{"compound": "RbCdBO₃", "space_group": "P2₁3", "method": "HSE06 hybrid DFT", "calculated least direct gap [eV]": 3.45, "density [g/cm³]": 4.22, "energy above competing phases [meV/atom]": -13}
{"compound": "BaRuP", "space_group": "P4/nmm", "method": "r2SCAN meta-GGA", "formation energy [eV/atom]": -1.0}
{"compound": "NaCl-type BaSe", "experiment": "density 5.02 g/cm³ (cubic, 298 K), cohesive energy 191 kcal/mol (298 K)", "method": "r2SCAN meta-GGA", "density [g/cm³]": 4.89, "cohesive energy [eV/atom]": 4.67}
{"compound": "ordered SnS₁.₅Se₀.₅", "space_group": "Pmc2₁", "system": "two-dimensional crystal, layer count 2", "method": "PBE+D3(BJ)", "cleavage energy [J/m2]": 0.3}
{"compound": "pseudobrookite Sc₂TiO₅", "method": "r2SCAN meta-GGA", "density [g/cm³]": 3.62, "cohesive energy [eV/atom]": 7.02}
{"compound": "ordered Mg₀.₅Zn₀.₅Te", "space_group": "P-4m2", "method": "WC", "mean electron effective mass [m_e]": 0.13}
{"compound": "Ta₃Ru₂W", "space_group": "P4/mmm", "method": "r2SCAN meta-GGA", "density of states within about 0.2 eV of the Fermi level [states/eV per atom]": 0.606, "shear modulus (Hill average) [GPa]": 96.69, "Young's modulus (Hill average) [GPa]": 258.6, "elastic constant C11 [GPa]": 380.7, "elastic constant C12 [GPa]": 241.6, "elastic constant C13 [GPa]": 177.1}
{"compound": "Pt₂SbTe₂", "space_group": "P6₃/mmc", "method": "r2SCAN+rVV10", "net magnetic moment [μB/atom]": 0.0}
{"compound": "CsKYTaO₅", "space_group": "P4/nmm", "method": "r2SCAN meta-GGA", "density [g/cm³]": 5.74, "cohesive energy [eV/atom]": 6.02}
{"compound": "Nb3V", "space_group": "Fm-3m", "method": "GGA-PBEsol", "volume [Å³/atom]": 16}
{"compound": "ZrFe₆Sn₆", "space_group": "P6/mmm", "method": "r2SCAN meta-GGA", "formation energy [eV/atom]": 0.0}
{"compound": "EuMg₂F₆", "space_group": "P4/mmm", "method": "r2SCAN meta-GGA", "volume [Å³/atom]": 14}
{"compound": "NaBO₂", "space_group": "P2₁/c", "method": "r2SCAN meta-GGA", "bulk modulus [GPa]": 55}
{"compound": "Cs₃Mo₂Br₉", "space_group": "R3m", "experiment": "Cs3Mo2Br9 (P63/mmc): volume 33.18 Å³/atom (diffraction)", "method": "r2SCAN meta-GGA", "volume [Å³/atom]": 35}
{"compound": "Mn₃CoSi", "space_group": "Cmcm", "method": "r2SCAN+rVV10", "density [g/cm³]": 6.84, "cohesive energy [eV/atom]": 4.33, "states at Fermi level [per eV per atom]": 0.38}
{"compound": "LaGa₂", "space_group": "P6/mmm", "method": "MACE-MPA-0 (machine-learned potential)", "elastic constant C44 [GPa]": 50.58, "Poisson's ratio (Hill average)": 0.190, "longitudinal speed of sound in a polycrystal [km/s]": 4.484, "transverse speed of sound in a polycrystal [km/s]": 2.775, "elastic Debye temperature [K]": 315.0}
{"compound": "ZrTiHf2N4", "space_group": "I-4m2", "method": "PET-MAD-S 1.6 (machine-learned potential)", "lowest optical phonon at the zone centre (negative if imaginary) [cm⁻¹]": 126.8}
{"compound": "AlSb", "space_group": "F-43m", "experiment": "bulk modulus 59.3 GPa (single crystal, 300 K)", "method": "GGA-PBE", "bulk modulus [GPa]": 50}
{"compound": "BaOs₂O₆", "space_group": "P6₃/mcm", "method": "r2SCAN meta-GGA", "net magnetic moment [μB/atom]": 0.0}
{"compound": "Li₈Au₂S₅", "space_group": "I4/m", "method": "HSE06 hybrid DFT", "calculated band gap [eV]": 2.7}
{"compound": "Ba4BN3H2", "space_group": "R-3m", "method": "HSE06 hybrid DFT", "formation energy [eV/atom]": -0.7}
{"compound": "Rb2TlAgCl6", "space_group": "Fm-3m", "method": "r2SCAN+rVV10", "volume [Å³/atom]": 28}
{"compound": "MgZn3Te4", "space_group": "P-4m2", "method": "r2SCAN meta-GGA", "volume [Å³/atom]": 30}
{"compound": "SrPd₂Tl₂", "space_group": "I4/mmm", "method": "r2SCAN meta-GGA", "density [g/cm³]": 9.34, "cohesive energy [eV/atom]": 3.24, "states at Fermi level [per eV per atom]": 0.38}
{"compound": "Zr₃Cu₃Sb₄", "space_group": "I-43d", "method": "r2SCAN meta-GGA", "remark": "the magnetic order is undecided", "net magnetic moment [μB/atom]": 0.0}
{"compound": "RhPtAgAl₃", "space_group": "P4mm", "method": "GGA-PBEsol", "lowest optical phonon at the zone centre (negative if imaginary) [cm⁻¹]": 63.61}
{"compound": "Cu2ZnGeTe4", "space_group": "I-42m", "method": "PET-OMAD-S (machine-learned potential)", "remark": "without LO-TO splitting", "highest zone-center phonon frequency [cm-1]": 219}
{"compound": "AgYTe₂", "space_group": "P-42₁m", "method": "r2SCAN meta-GGA", "formation energy [eV/atom]": -1.1}
{"compound": "MoSeTe", "space_group": "P-3m1", "system": "two-dimensional crystal, layer count 5", "method": "PBE+D3(BJ)", "cleavage energy [J/m2]": 0.6}
{"compound": "GeBiSb3S7", "space_group": "P3m1", "method": "GGA-PBE", "hole mass (harmonic mean over directions) [m_e]": 0.364}
{"compound": "In", "space_group": "Im-3m", "experiment": "In (I4/mmm): volume 26.02 Å³/atom (diffraction)", "method": "r2SCAN meta-GGA", "volume [Å³/atom]": 27}
{"compound": "r-BN", "space_group": "R3m", "system": "two-dimensional crystal, 1-layer-thick film", "method": "rev-vdW-DF2", "cleavage energy [J/m2]": 0.3}